Benchmark for alpha-PbO2 (Pbcn)

### Formation energy
| source | value | notes |
|---|---|---|
| optB86b-vdW | -0.933 eV/atom | calculated |
| TM | -0.968 eV/atom | calculated |
| r2SCAN+rVV10 | -1.029 eV/atom | calculated |
| HSE06+D3 | -0.814 eV/atom | calculated |
| r2SCANh | -0.925 eV/atom | calculated |
| PBEsol | -0.914 eV/atom | calculated |
| BEEF-vdW | -0.869 eV/atom | calculated |
| r²SCAN | -0.962 eV/atom | calculated |
| PBE | -0.786 eV/atom | calculated |
| MACE-MPA-0 (machine-learned potential) | -0.994 eV/atom | calculated |
| SevenNet-0 (machine-learned potential) | -0.864 eV/atom | calculated |
| HSE06 | -0.739 eV/atom | calculated |
| SCAN+rVV10 | -0.971 eV/atom | calculated |
| lab | -265.77 kJ/mol, or -0.91817 eV/atom | formation enthalpy, α, orthorhombic, 298 K |
| lab | -63.2 kcal/mol, or -0.914 eV/atom | formation enthalpy, α, 298 K |

### Volume
| source | value | notes |
|---|---|---|
| LDA | 13.31 Å³/atom | calculated |
| HSE12+SOC | 13.27 Å³/atom | calculated |
| vdW-DF3-opt2 | 13.95 Å³/atom | calculated |
| SCAN+rVV10 | 13.59 Å³/atom | calculated |
| PBEsol+D3(BJ) | 13.36 Å³/atom | calculated |
| HSE06 | 13.5 Å³/atom | calculated |
| HSE06+D3 | 13.18 Å³/atom | calculated |
| r²SCAN | 13.7 Å³/atom | calculated |
| PBEsol | 13.72 Å³/atom | calculated |
| PET-OMAD-S+D3(BJ) (machine-learned potential) | 13.46 Å³/atom | calculated |
| PBE | 14.37 Å³/atom | calculated |
| r2SCANh | 13.48 Å³/atom | calculated |
| BEEF-vdW | 14.61 Å³/atom | calculated |
| PET-OMat-S+D3(BJ) (machine-learned potential) | 14.06 Å³/atom | calculated |
| lab | 13.49 Å³/atom | diffraction |
| lab | 13.49 Å³/atom | diffraction |

### Bulk modulus
| source | value | notes |
|---|---|---|
| PET-OMat-S (machine-learned potential) | 102.5 GPa | calculated |
| r²SCAN | 125 GPa | calculated |
| PBE | 104 GPa | calculated |
| PBEsol | 109.8 GPa | calculated |
| r2SCAN+rVV10 | 125 GPa | calculated |
| MACE-MPA-0 (machine-learned potential) | 100.1 GPa | calculated |
| lab | 141 GPa | II |

### Heat capacity at 300 K
| source | value | notes |
|---|---|---|
| r²SCAN | 61.8 J/(K mol PbO2) | calculated |
| lab | 14.87 cal/(mol K) | heat capacity, α (columbite) |

### Density
| source | value | notes |
|---|---|---|
| optB86b-vdW | 9.44 g/cm³ | calculated |
| HSE06 | 9.81 g/cm³ | calculated |
| r²SCAN | 9.66 g/cm³ | calculated |
| PBE | 9.21 g/cm³ | calculated |
| PBEsol | 9.64 g/cm³ | calculated |
| r2SCANh | 9.82 g/cm³ | calculated |
| r2SCAN+rVV10 | 9.79 g/cm³ | calculated |
| HSE06+D3 | 10.05 g/cm³ | calculated |
| lab | 9.8 g/cm³ | α, columbite, X-ray density |
| lab | 9.67 g/cm³ | α |
| lab | 9.75 g/cm³ | α (columbite type) |